{"formula": "orthorhombic In3AlSbN3", "sg": "Pmm2, orthorhombic", "xc": "DFT-r2SCAN", "softest optical mode frequency at q = 0 (negative if unstable) [cm⁻¹]": 73.20}
{"formula": "cubic NaCdIrH6", "sg": "F-43m, cubic", "case": "under 7.5 GPa", "xc": "DFT-r2SCAN", "softest optical mode frequency at q = 0 (negative if unstable) [cm⁻¹]": 99.69}
{"formula": "tetragonal Mg2Pt4Ag2B", "sg": "I4/mmm, tetragonal", "xc": "DFT-PBEsol", "softest optical mode frequency at q = 0 (negative if unstable) [cm⁻¹]": 63.28, "phonon-limited basal-plane resistivity at 300 K [μΩ-cm]": 9.391, "phonon-limited electrical resistivity ρc at 300 K [μΩ-cm]": 6.123, "electron-phonon coupling parameter": 0.188, "electron mean free path (EMFP) at 300 K [nm]": 20.59}
{"formula": "WAlS4", "sg": "Cmmm", "case": "+3.6% shear strain between [100] and [001]", "xc": "DFT-PBEsol", "softest optical mode frequency at q = 0 (negative if unstable) [cm⁻¹]": -137.3}
{"formula": "tetragonal TiAlSe", "sg": "P4/nmm, tetragonal", "case": "using the ZrAlSe cell parameters", "xc": "optPBE-vdW", "softest optical mode frequency at q = 0 (negative if unstable) [cm⁻¹]": 71.93}
{"formula": "rhombohedral SrLaAsS", "sg": "R3m, rhombohedral", "xc": "MACE-MPA-0+D3(BJ) (machine-learned potential)", "softest optical mode frequency at q = 0 (negative if unstable) [cm⁻¹]": 98.66}
{"formula": "monoclinic PdTe5", "sg": "P2/m, monoclinic", "xc": "DFT-PBEsol", "softest optical mode frequency at q = 0 (negative if unstable) [cm⁻¹]": 64.22}
{"formula": "orthorhombic Ca2PdO4", "sg": "Cmmm, orthorhombic", "xc": "vdW-DF3-opt1", "softest optical mode frequency at q = 0 (negative if unstable) [cm⁻¹]": 124.2}
{"formula": "tetragonal ordered Mg0.8Zn0.2Se", "sg": "I4/m, tetragonal", "xc": "DFT-r2SCAN", "softest optical mode frequency at q = 0 (negative if unstable) [cm⁻¹]": -34.34, "average ε∞": 6.596, "directionally averaged long-wavelength refractive index": 2.568}
{"formula": "rhombohedral SnHfO3", "sg": "R3m, rhombohedral", "case": "-3% (0001) biaxial strain", "xc": "DFT-r2SCAN", "softest optical mode frequency at q = 0 (negative if unstable) [cm⁻¹]": 140.6, "average ε∞": 5.250, "directionally averaged long-wavelength refractive index": 2.291, "signed birefringence (nε − nω)": -0.067}
{"formula": "orthorhombic YBi3O4Se2", "sg": "Amm2, orthorhombic", "case": "+1% (001) biaxial strain", "xc": "DFT-PBEsol", "softest optical mode frequency at q = 0 (negative if unstable) [cm⁻¹]": 53.32, "average ε∞": 10.68, "directionally averaged long-wavelength refractive index": 3.269}
{"formula": "monoclinic Cu2Sc2SeSTe2", "sg": "C2, monoclinic", "xc": "DFT-r2SCAN", "softest optical mode frequency at q = 0 (negative if unstable) [cm⁻¹]": 55.07}
{"formula": "tetragonal Sr4Ti3O10", "sg": "I4/mmm, tetragonal", "case": "-1.6% (110) biaxial strain", "xc": "DFT-PBEsol", "softest optical mode frequency at q = 0 (negative if unstable) [cm⁻¹]": 37.79, "average ε∞": 5.653, "directionally averaged long-wavelength refractive index": 2.378, "measured": "unstrained Sr4Ti3O10 (I4/mmm): electronic permittivity 4.7 (powder, infrared reflectivity fit)"}
{"formula": "monoclinic ThSe2Cl2", "sg": "C2/m, monoclinic", "case": "+1.5% (001) biaxial strain", "xc": "rVV10", "softest optical mode frequency at q = 0 (negative if unstable) [cm⁻¹]": 38.98}
{"formula": "Ti4Fe", "sg": "I4/m", "xc": "EAM (force field)", "softest optical mode frequency at q = 0 (negative if unstable) [cm⁻¹]": 140.1}
{"formula": "rhombohedral Mg2Zn3S4Te", "sg": "R3m, rhombohedral", "case": "-1.5% (0001) biaxial strain", "xc": "DFT-r2SCAN", "softest optical mode frequency at q = 0 (negative if unstable) [cm⁻¹]": 28.40}
{"formula": "Hf2PdSb3", "sg": "P-4m2", "xc": "HISS", "softest optical mode frequency at q = 0 (negative if unstable) [cm⁻¹]": 46.11}
{"formula": "CuAlBr4", "sg": "I-4", "xc": "DFT-HSE06", "softest optical mode frequency at q = 0 (negative if unstable) [cm⁻¹]": 36.29}
{"formula": "monoclinic MgSnZn2Te4", "sg": "C2/m, monoclinic", "case": "using the CdSnZn2Te4 cell parameters", "xc": "DFT-r2SCAN", "softest optical mode frequency at q = 0 (negative if unstable) [cm⁻¹]": 19.77}
{"formula": "rhombohedral Sn2O3", "sg": "R-3, rhombohedral", "xc": "rVV10", "softest optical mode frequency at q = 0 (negative if unstable) [cm⁻¹]": 108.5}
{"formula": "trigonal SnPtS2Se2", "sg": "P-3m1, trigonal", "case": "+2% (0001) biaxial strain", "xc": "r2SCAN+D3(BJ)", "softest optical mode frequency at q = 0 (negative if unstable) [cm⁻¹]": 28.55}
{"formula": "tetragonal MoCu4Al3", "sg": "P4/mmm, tetragonal", "case": "using the MoRu4Al3 cell parameters", "xc": "SevenNet-0 (machine-learned potential)", "softest optical mode frequency at q = 0 (negative if unstable) [cm⁻¹]": -82.72}
{"formula": "ZrNbAl4", "sg": "F-43m", "case": "-0.5% biaxial strain in the (001) plane", "xc": "DFT-HSE06", "softest optical mode frequency at q = 0 (negative if unstable) [cm⁻¹]": 142.6}
{"formula": "NiVF6", "sg": "R-3", "case": "on the lattice of NiWF6", "xc": "DFT-r2SCAN", "remark": "doubtful: the run may have ended in a false, metastable or unconverged electronic or spin state", "softest optical mode frequency at q = 0 (negative if unstable) [cm⁻¹]": -922.2}